When a two-dimensional (2D) nanosheet of ordered TiS$_{1.5}$Se$_{0.5}$ (space group Cm) (number of layers: 2) is calculated with PBE+D3(BJ), the cleavage energy is 0.53 J/m2.
When Zn$_3$Mn$_5$O$_{12}$ (space group P1) is calculated with DFT (PBE), the calculated band gap is 0.57 eV.
We ran DFT (r2SCAN) on RbMn$_2$P$_2$H (space group I4mm) and found that its net magnetic moment is 0.00 μB/atom.
When RbKMnFe$_4$O$_9$ (space group P$\bar{1}$) is calculated with r2SCAN+U, the density is 4.27 g/cm³.
When Li2CeP2 (space group P-3m1) is calculated with DFT (r2SCAN), the volume is 19.9 Å³/atom.
We ran hybrid DFT (HSE06) on ScSbO$_4$ (space group I4$_1$md) and found that its calculated band gap is 3.13 eV.
When LuInS$_2$ (space group R$\bar{3}$m) is calculated with hybrid DFT (HSE06), the calculated least direct gap is 2.57 eV.
When Cs$_2$NaLaI$_6$ (space group P2$_1$/c) is calculated with DFT (PBE), the volume is 49.6 Å³/atom.
We ran a calculation of effective masses (r2SCAN on HSE06's structure, without spin-orbit coupling) on WTeO6 (space group P21/c) and found that its mean hole mass is 2.69 mₑ, its density-of-states mass of the electrons is 0.72 mₑ, its electron mass in the lightest direction is 0.49 mₑ, its electron mass in the heaviest direction is 0.53 mₑ, its electrons' distance to the next band at their edge is 1.15 eV and its density-of-states mass of the holes is 4.22 mₑ.
When MgBeSe$_2$ (space group I$\bar{4}$2d) is calculated with r2SCAN+rVV10, the net magnetic moment is 0.00 μB/atom.
We ran DFT (r2SCAN) on Ba2CoRuO6 (space group R3m) and found that its density is 6.56 g/cm³, its energy above competing phases is 51 meV/atom and its cohesive energy is 5.26 eV/atom.
We ran r2SCAN+rVV10 with independent particles and HSE06's gap, at long wavelengths on NbI$_5$Cl$_6$ (space group P$\bar{1}$) and found that its long-wave birefringence by independent particles is 1.036 and its long-wave refractive index by independent particles is 2.47.
We ran DFT (PBEsol) on BePd2 (space group I4/mmm) and found that its density is 10.11 g/cm³, its mean distance to the nearest neighbour is 2.391 Å, its lattice constant a is 2.743 Å, its lattice constant c is 9.686 Å and its mean distance from the Be site to its 10 nearest neighbours is 2.461 Å. When it is measured, a = 2.75, c = 9.715 Å (295 K, powder X-ray diffraction).
We ran hybrid DFT (HSE06) on CdI2-type MgI$_2$ (space group P$\bar{3}$m1) and found that its calculated band gap is 4.46 eV.
We ran r2SCAN+rVV10 on SrRh$_2$BP (space group I4mm) and found that its formation energy is -0.84 eV/atom.
When a sheet of Sc2Te3 (+1% uniaxial strain along a shortest lattice vector) is calculated with hybrid DFT (HSE06), the ionization energy is 5.77 eV.
We ran r2SCAN+rVV10 on K$_2$TeCl$_2$F$_4$ (space group I4/mmm) and found that its bulk modulus is 20 GPa.
We ran DFT (PBEsol) on Pd$_2$AuCuSn (space group P3m1) and found that its lowest optical phonon at the zone centre (negative if imaginary) is 68.60 cm⁻¹.
When CrWF$_6$ (space group R$\bar{3}$) is calculated with r2SCAN+U, the calculated least direct gap is 3.39 eV.
We ran DFT (r2SCAN) on Sr$_2$WO$_5$ (space group Pna2$_1$) and found that its volume is 13.8 Å³/atom.
We ran DFT (PBEsol) on wurtzite ZnSe (space group P63mc) (remark: without LO-TO splitting) and found that its highest zone-center phonon frequency is 214 cm-1. As measured, ZnSe (zinc blende, F-43m) has a highest zone-centre phonon of 205 cm⁻¹ (powder, 300 K, Raman scattering).
We ran DFT (PBE) on KCuCl2 (space group I-42d) and found that its formation energy is -1.18 eV/atom.
We ran DFT (PBEsol) on RuNiAl$_2$ (space group P4/mmm) and found that its bulk modulus is 192 GPa.
We ran PBE0@PBE on TlYS2 (space group R-3m) (on the lattice of TlBiS2) and found that its calculated smallest direct gap is 3.556 eV.
We ran DFT (r2SCAN) on Ba2RuO3(BO3) (space group R3m) and found that its largest atomic moment is 1.30 μB, its magnetisation is 0.00 T and its lead of parallel spins over the best other order is -21 meV per magnetic atom.
When AgAuCl$_4$ (space group I$\bar{4}$) is calculated with DFT (r2SCAN), the holes' distance to the next band at their edge is 0.00 eV, the electrons' least distance to the next band, among the states near their edge is 3.89 eV, the holes' least distance to the next band, among the states near their edge is 0.00 eV and the greater of the two carriers' density-of-states masses in r2SCAN is 7.22 mₑ.
When B2 CoFe(110) surface (space group Pm$\bar{3}$m) (slab thickness = 10.0 Å) is calculated with PET-OMat-S (machine-learned potential), the surface energy is 2.31 J/m2.
We ran DFT (r2SCAN) on Na$_3$Mg$_3$HgPb$_2$ (space group P$\bar{6}$2m) and found that its density is 5.56 g/cm³, its cohesive energy is 1.79 eV/atom and its states at Fermi level is 0.485 per eV per atom.
We ran r2SCAN+rVV10 on Y$_2$Ru$_2$I (space group P6$_3$/mmc) (remark: the magnetic order is undecided) and found that its net magnetic moment is 0.19 μB/atom.
We ran DFT (r2SCAN) on the (10-13) surface of ScAuSi (space group P-6m2) and found that its surface energy is 1.47 J/m2.
We ran DFT (r2SCAN) on CrAsO$_4$ (space group I4$_1$md) (gap: HSE06, wavelength: 589, thickness: 500) and found that its calculated Kane energy of the transition across the least direct gap is 0.00 eV.
We ran TASK on Li3SbS3 (space group R3m) and found that its calculated excess of the least direct gap over the band gap in TASK is 0.10 eV.